{"compound": "BaMnIrO6", "space_group": "P312", "system": "at 300 K", "method": "r2SCAN+U", "κ_L [W m⁻¹ K⁻¹]": 5.4, "isotopically pure lattice thermal conductivity [W m⁻¹ K⁻¹]": 5.5, "κ_ph with boundary scattering for 100 nm grains [W m⁻¹ K⁻¹]": 4.1, "thermal diffusivity α (lattice only) [mm²/s]": 2.5, "constant-volume volumetric heat capacity ρc_v [MJ/(m³ K)]": 2.16, "anharmonic phonon line width in % of frequency (heat-capacity-weighted average)": 1.0}
{"compound": "Li5Cu2Si2(01-13) surface", "space_group": "P-3m1, no. 164", "method": "DFT (r2SCAN)", "remark": "perhaps lowered by a distortion", "surface energy [J m⁻²]": 0.60}
{"compound": "AgCd2AlSe4", "space_group": "Cm, no. 8", "system": "uniaxially strained by +3% along [100]", "method": "PET-OMat-S (machine-learned potential)", "elastic strain energy [meV per atom]": 3.319, "applied uniaxial stress (σ > 0 for tension) [GPa]": 1.305}
{"compound": "AgIn3As2Te2(100) surface", "space_group": "P-4m2, no. 115", "system": "AgInAsTe-terminated, with In2AsTe beneath and, on the other side, In2AsTe-terminated, with AgInAsTe beneath", "method": "r2SCAN+rVV10", "mean E_surf [J m⁻²]": 0.58, "average tensile surface stress (τ_11 + τ_22)/2 [N/m]": 0.5}
{"compound": "LaAlGe (lanthanum aluminum germanide)", "space_group": "I4_1md, no. 109", "system": "(112) slab, Ge-terminated, with La beneath", "method": "DFT (r2SCAN)", "WF [eV]": 3.76}
{"compound": "Cs2PbF2Br4", "space_group": "I4/mmm", "method": "hybrid DFT (HSE06)", "calculated energy gap [eV]": 2.30}
{"compound": "Li2CdGeS4", "space_group": "I-4", "method": "DFT (r2SCAN)", "mass density [g/cm3]": 3.16, "decomposition energy (negative if stable) [meV per atom]": 10, "E_coh per atom [eV atom⁻¹]": 3.48}
{"compound": "SrCa2Pd8Pt", "space_group": "R-3m, no. 166", "method": "DFT (r2SCAN)", "σ_abs/V for a small spherical nanoparticle in water at λ = 400–700 nm [μm²/μm³]": 20, "σ_abs/V for a small spherical nanoparticle in water at λ = 700–1350 nm [μm²/μm³]": 4.9}
{"compound": "CSi3", "space_group": "Pmmn, no. 59", "method": "GFN1-xTB (tight binding)", "remark": "without LO-TO splitting", "ω_max(Γ) [cm⁻¹]": 673}
{"compound": "Hf5RuZn4", "space_group": "P4/mmm, no. 123", "method": "DFT (r2SCAN)", "σ_abs/V for a small spherical nanoparticle in water at λ = 400–700 nm [μm²/μm³]": 13, "σ_abs/V for a small spherical nanoparticle in water at λ = 700–1350 nm [μm²/μm³]": 3.6}
{"compound": "P212121 BeO2H2(001) on F-43m GaSb(110)", "method": "r2SCAN+rVV10", "interfacial work of separation [J m⁻²]": 0.541, "minimum interfacial distance [Å]": 1.98, "interface dipole Δ [eV]": -1.51}
{"compound": "TaS2 (tantalum disulphide)", "system": "two-dimensional structure, 2L, θ = 180°, S atop Ta", "method": "DFT (LDA)", "density of electronic states g(E) within roughly 0.2 eV on either side of the Fermi level [states/eV per atom]": 0.790}
{"compound": "ScPd3Ga2", "space_group": "P-3m1, no. 164", "method": "DFT (r2SCAN)", "4p orbital population per Ga atom (occupied states)": 2.3, "centre of gravity of the occupied Ga 4p states with respect to the Fermi energy [eV]": -3.54}
{"compound": "CaAg3Cl6", "space_group": "P-1, no. 2", "method": "r2SCAN+rVV10 shifted to the HSE06 gap", "long-wavelength refractive index": 2.99, "ε_inf": 8.93, "n(589 nm)": 1.57, "birefringence Δn at long wavelengths": 1.962, "birefringence Δn at 589 nm": 0.627, "optical absorption edge at 1 μm⁻¹ (direct transitions only) [eV]": 0.80}
{"compound": "argutite (germanium oxide)", "system": "pair made of the Ge vacancy and Ge-site As", "method": "hybrid DFT (HSE06)", "remark": "As_Ge–v_Ge can rearrange into a lower defect", "net spin moment at charge -2 [Bohr magnetons]": 1, "net spin moment at charge -3 [Bohr magnetons]": 0}
{"compound": "La2Pt4AgZn3", "space_group": "P-4m2, no. 115", "method": "DFT (r2SCAN)", "density of states at the Fermi level [per eV per atom]": 0.43}
{"compound": "alpha-dicobalt diphosphate", "method": "r2SCAN+U", "avg. on-site spring constant k of Co [N/m]": 165, "avg. on-site spring constant k of P [N/m]": 1005, "avg. on-site spring constant k of O [N/m]": 365}
{"compound": "PbFe2F6", "space_group": "P-31m, no. 162", "method": "r2SCAN+rVV10", "density of electronic states g(E) within roughly 0.2 eV on either side of the Fermi level [states/eV per atom]": 0.890, "spin polarisation near the Fermi level [%]": -100, "largest local spin magnetic moment μ_spin [Bohr magnetons]": 3.718}
{"compound": "LiCl(100) [Fm-3m] grown on C(100) [Fd-3m], lattice match 2", "method": "r2SCAN+rVV10", "interfacial work of separation [J m⁻²]": 0.254, "minimum interfacial distance [Å]": 3.31, "interface dipole Δ [eV]": -0.103}
{"compound": "C5H3N3O5", "space_group": "Pna2_1, no. 33", "method": "r2SCAN+rVV10", "distance to the convex hull [meV per atom]": 563, "E_coh per atom [eV atom⁻¹]": 4.87, "mass density [g/cm3]": 1.95}
{"compound": "MFM-300(V(IV)) (C16H6O10V2)", "method": "r2SCAN+rVV10", "distance to the convex hull [meV per atom]": 181, "E_coh per atom [eV atom⁻¹]": 5.93, "mass density [g/cm3]": 1.14}
{"compound": "Sr3AgAu2", "space_group": "Cmmm, no. 65", "method": "DFT (r2SCAN)", "plasma frequency ω_p [eV]": 5.46, "square root of the mean-square Fermi velocity [×10⁵ m/s]": 6.69, "resistivity–mean free path product (ρλ) [×10⁻¹⁶ Ω m²]": 11.7, "smallest principal plasma frequency [eV]": 5.32, "maximum plasma frequency [eV]": 5.70, "ρ × λ (best axis) [×10⁻¹⁶ Ω m²]": 11.1}
{"compound": "AgB3O5", "space_group": "Pna2_1, no. 33", "system": "at T = 300 K", "method": "DFT (r2SCAN)", "lattice thermal conductivity (κ_l) along [100] [W m⁻¹ K⁻¹]": 2.1, "b-axis lattice thermal conductivity [W m⁻¹ K⁻¹]": 2.0, "κ_lat (c axis) [W m⁻¹ K⁻¹]": 2.6}
{"compound": "C5H12N2S", "space_group": "C2/c", "method": "r2SCAN+rVV10", "S quadrupolar coupling magnitude [MHz]": 33.8, "highest-frequency S NQR line [MHz]": 18.7}
{"compound": "amorphous Al0.7P0.3O1.8 on InAs", "method": "dielectric-dependent PBE0", "remark": "a learned potential made the glass; this method failed its lab check", "calculated gate dielectric bandgap [eV]": 8.593}
{"compound": "Ta3N5", "space_group": "Cmcm", "system": "+0.75% biaxial strain in the (010) plane", "experiment": "unstrained Ta3N5 (Cmcm): volume 12.82 Å³/atom (diffraction)", "method": "DFT (r2SCAN)", "mean atomic volume [A^3/atom]": 12.9}
{"compound": "ZnSn3O4", "space_group": "P4mm", "method": "rev-vdW-DF2", "calculated smallest direct gap [eV]": 1.293}
{"compound": "Sr2CuGaO3S", "space_group": "P4/nmm, no. 129", "method": "DFT (r2SCAN)", "electric field gradient V_zz at Cu [×10²¹ V/m²]": -0.027, "asymmetry parameter of the electric field gradient at Cu": 0.00, "Cu quadrupolar coupling magnitude [MHz]": 0.145, "highest-frequency Cu NQR line [MHz]": 0.072, "electric field gradient V_zz at Ga [×10²¹ V/m²]": 1.76, "asymmetry parameter of the electric field gradient at Ga": 0.00}
{"compound": "SrAu(SeO3)2", "space_group": "C2/c, no. 15", "method": "r2SCAN shifted to the HSE06 gap", "long-wavelength refractive index": 1.94, "ε_inf": 3.77, "n(589 nm)": 2.13, "birefringence Δn at long wavelengths": 0.330, "birefringence Δn at 589 nm": 0.736, "optical absorption edge at 1 μm⁻¹ (direct transitions only) [eV]": 2.37}
{"compound": "Mg2PdIn8", "space_group": "P4/mmm", "method": "DFT (r2SCAN)", "electric field gradient V_zz at Mg [×10²¹ V/m²]": 0.36, "asymmetry parameter of the electric field gradient at Mg": 0.00, "Mg quadrupolar coupling magnitude [MHz]": 1.72, "highest-frequency Mg NQR line [MHz]": 0.515, "electric field gradient V_zz at Pd [×10²¹ V/m²]": 0.21, "asymmetry parameter of the electric field gradient at Pd": 0.00}
{"compound": "Ti5SnSi2", "space_group": "I4/mcm, no. 140", "method": "DFT (PBEsol)", "mean atomic volume [A^3/atom]": 16.2}
{"compound": "InAs0.75Sb0.25/GaSb on GaSb(001)", "method": "HSE06 + SOC", "barrier height for electrons going from InAs0.75Sb0.25 to GaSb [eV]": 0.826, "barrier height for holes going from InAs0.75Sb0.25 to GaSb [eV]": -0.295, "calculated E_g(InAs0.75Sb0.25) [eV]": 0.059, "calculated E_g(GaSb) [eV]": 0.589}